According to r2SCAN meta-GGA, Y3BPI [P3m1, #156] (remark: the magnetic order is undecided) has a largest site-resolved magnetic moment of 0.34 μB, a magnetisation μ_0M of 0.00 T, an abs((N_↑ − N_↓)/(N_↑ + N_↓)) at E_F of 0.0 % and an energy gain of the FM state over the most stable alternative spin configuration of -1 meV per magnetic atom.
According to PW91, rock-salt barium sulfide [Fm-3m, #225] has a directionally averaged hole effective mass (harmonic mean) of 0.597 m0.
According to PET-OMAD, harmonic (on a structure that the potential relaxed and DFT didn't), IrZn [P-6m2] (element: Zn) has a lowest Γ-point optical phonon frequency from a machine-learned potential (negative if imaginary) of 123 cm⁻¹, a ML-potential frequency of the top Gamma-point phonon excluding the LO shift of 257 cm⁻¹, a minimum phonon frequency over cell-doubling q-points with a machine-learned interatomic potential (negative values denote imaginary frequencies) of 64 cm⁻¹, an imaginary soft-mode frequency from an ML potential (most negative value, 0 if none) of 0 cm⁻¹, a highest phonon frequency from a machine-learned interatomic potential of 257 cm⁻¹ and an average vibrational frequency calculated with a machine-learned force field of 148 cm⁻¹.
At the RPBE level, the Mo5As4 (110) surface [I4/m, #87] shows a DFT (RPBE) adsorption energy for H* of 0.11 eV.
According to GGA-PBE, boron incorporated on the nitrogen sublattice (site 7 of 8) in V2Nb3Ta3N8 [P3m1, #156] (dopant: B, 12.5%) has a density of states within about 0.4 eV of the Fermi energy of 0.270 states/eV per atom.
According to GGA-PBEsol, In [I4/mmm] (-2.4% uniaxial strain along [100]) has a mass per unit volume of 7.485 g/cm³. Experimentally, unstrained In (face-centered tetragonal, I4/mmm) has a density of 7280 kg/m³, or 7.28 g/cm³ (293 K).
At the HSE06 hybrid DFT level, the (100) surface of PbSi2C3 [Imm2] (9.8 Å film) shows a conduction band minimum below the vacuum level of 4.59 eV.
According to GGA-PBEsol, diyttrium carbide [R-3m, #166] (+3% strain along the [0001] axis, no transverse cell relaxation) has an electron-phonon resistivity at 300 K of 43.4 uOhm cm. Experiment gives unstrained Y2C (R-3m) a resistivity of 217 μΩ cm (polycrystal, 300 K).
At the r²SCAN+rVV10 level, Pr3TiSb5 [P63/mcm] shows a V/N of 27.0 Å³ per atom. Experiment gives it a volume of 26.33 Å³/atom (295 K, diffraction).
According to PET-OMat-S (machine-learned potential), zinc germanium nitride [R-3m, #166] has an incompressibility of 193 GPa.
According to r²SCAN+U, GdVO3 [Pnma] has a mass per unit volume of 7.38 g/cm³ and a decomposition energy ΔE_d (compound minus competing phases) of -75 meV per atom. In the lab, GdVO3 (Pnma) shows a density of 7.41 g/cm³ (perovskite, from unit-cell volume).
At the GGA-PBEsol level, cubic rubidium selenide (at 1 GPa) shows an incompressibility of 20 GPa.